Calculated properties

| crystal | space group | system | functional | remark | mean atomic volume [Å^3/atom] | measured |
|---|---|---|---|---|---|---|
| beryllium diphosphide | No. 14 | (010) biaxial strain, ε = +1% | HSE06 | - | 16.3 | - |
| Li$_2$PbNpCl$_8$ | No. 2 | - | r²SCAN+rVV10 | - | 26.9 | - |
| Sr$_2$CoO$_3$Cl | No. 129 | antiferromagnetic order between adjacent (100) planes | r²SCAN+rVV10 | doubtful: the run may have ended in a false, metastable or unconverged electronic or spin state | 15.2 | Sr2CoO3Cl (P4/nmm): volume = 15.22 Å³/atom (diffraction) |
| ZrIrAl | No. 189 | - | r²SCAN | - | 17.4 | - |
| rosiaite-type lead metaantimonate | - | - | r²SCAN | - | 14.7 | volume = 14.49 Å³/atom (diffraction) |
| 1T-platinum(IV) sulfide | - | - | optB88-vdW | - | 19.0 | volume = 18.26 Å³/atom (diffraction) |
| HfZr$_3$P$_4$ | No. 156 | - | PET-OMat-S (machine-learned potential) | - | 18.5 | - |
| BeHgZn3S5 | Imm2 | - | r²SCAN | - | 19.6 | - |
| calcium orthostannate | No. 55 | at 9 gigapascals | rigid-ion Morse (force field) | - | 12.4 | Ca2SnO4 (Pbam) at ambient pressure: volume = 13.02 Å³/atom (diffraction) |
| Cd$_5$ZnS$_4$Se$_2$ | No. 156 | - | Stillinger-Weber (force field) | - | 24.8 | - |
| Ti$_2$Pt$_2$Ni$_2$InAl | No. 115 | [001] axis strained uniaxially by +0.5% | r²SCAN | - | 14.7 | - |
| H$_4$SnP$_2$F$_2$ | No. 12 | (001) biaxial strain, ε = -2% | r²SCAN+D3(BJ) | - | 14.0 | - |
| Tl$_2$PbTe$_2$ | No. 166 | - | r²SCAN+rVV10 | - | 34.4 | - |
| Ag$_2$SnSSe$_2$ | No. 36 | - | r²SCAN+rVV10 | - | 26.0 | - |
| Mg3MnO4 | Pm-3m | - | GGA-PBEsol | - | 9.7 | - |
| TlCu(SO$_4$)$_2$ | No. 147 | - | r²SCAN+U | - | 13.6 | - |
| VMoCu$_2$Al$_2$ | No. 99 | - | OFR2 | - | 13.5 | - |
| Ni2PdGe2 | Immm | - | r²SCAN | - | 13.5 | - |
| Ag$_2$PtF$_8$ | No. 12 | - | r²SCAN | - | 13.7 | - |
| TiNi9In2 | P4/mmm | - | r²SCAN | - | 12.2 | - |
| Y$_2$Ni$_3$PdP$_4$ | No. 115 | - | r²SCAN | - | 14.8 | - |
| K$_2$PbP$_4$O$_{12}$ | No. 82 | - | r²SCAN | - | 14.9 | - |
| Pb$_7$Se$_4$Te$_3$ | No. 160 | - | GGA-PBEsol | - | 30.5 | - |
| BiTeF | No. 186 | - | PET-MAD-S 1.6 (machine-learned potential) | - | 28.0 | - |